r2SCAN and r2SCAN+rVV10 predicts that TlErS₂ [R3̄m] has a highest polar longitudinal frequency of 294 cm-1.

DFT-r2SCAN gives LaYIn₄ [Imm2] a plasma frequency of 3.20 eV, a rms Fermi velocity of 4.37 ×10⁵ m/s, a resistivity times mean free path of 22.9 ×10⁻¹⁶ Ω m², a lowest plasma frequency of 2.91 eV, a highest plasma frequency of 3.34 eV and a resistivity times mean free path along best axis of 18.9 ×10⁻¹⁶ Ω m².

r2SCAN with HSE06 band edges gives a Bi antisite on the In site in bismuth indate (BiInO₃) [Pna2₁] (remark: further charges may be stable) a transition level above valence band (+2/0) of 1.34 eV and a transition level below conduction band (+2/0) of 2.83 eV.

LAK gives K₂EuGeSe₅ [P2₁/c] a formation energy of -1.15 eV per atom.

DFT-HSE06 predicts that Ag₂CuBr₂Cl [Cmc2₁] has a calculated band gap of 1.80 eV.

DFT-HSE06 predicts that Se vacancy in MoSeS [P-3m1] has a transition level above valence band (0/-1) of 0.73 eV and a transition level below conduction band (0/-1) of 0.57 eV.

DFT-r2SCAN gives α-copper(II) pyroarsenate (calculated at 300 K) a median speed (heat carriers) of 2.3 km/s.

BEEF-vdW predicts that GeBi₂SeTe₃ [R3m] (+3.6% isotropic strain within the (112̄0) plane) has a lowest optical phonon at the zone centre (negative if imaginary) of 20.18 cm⁻¹.

DFT-r2SCAN gives CaYPdAu [Amm2] a states at the Fermi level of 0.58 per eV per atom.

revPBE gives orthorhombic osmium diboride an isotropic shear modulus of 165 GPa, an isotropic Young's modulus of 420 GPa, an isotropic Poisson's ratio of 0.270, an elastic constant C11 of 525 GPa, an elastic constant C12 of 172 GPa and an elastic constant C13 of 122 GPa. Experimentally, it has a Young's modulus of 410 GPa.

r2SCAN+rVV10 predicts that Tl₄ThSe₄ [C2/m] has a volume of 31.1 Å³ per atom.

r2SCAN+U gives CoSb₂O₄ [P4₂/m] a largest spin moment within a sphere of 2.61 μB, a mean spin splitting in the top 1 eV of filled states of 0.033 eV, a mean spin splitting in the bottom 1 eV of empty states of 0.022 eV and a best other order less best altermagnet of 2.4 meV per magnetic atom. As measured, CoSb2O4 (P42/mbc) has an ordered moment of 3.73 μB (for Co).

r2SCAN+rVV10 predicts that C8N4S3 [P21/c] has a calculated least direct gap of 1.64 eV.

r2SCAN+U gives TlUF₅ [P2₁/c] a calculated band gap of 1.83 eV.

DFT-r2SCAN gives Y₃Pt₃Si₂ [Pnma] a nearest neighbours (Pt–Si) of 2.38 Å and a nearest neighbours (Y–Pt) of 2.90 Å.

DFT-r2SCAN gives LaAsS₃ [Pna2₁] a mean electron effective mass of 1.90 electron masses.